DFT results

crystal & space group & method & average volume per atom [Å³/atom] & experiment \\
\hline
cubic NO$_2$ & Im$\bar{3}$ & r2SCAN+rVV10 & 12.2 & volume 12.94 Å³/atom (100 K, diffraction) \\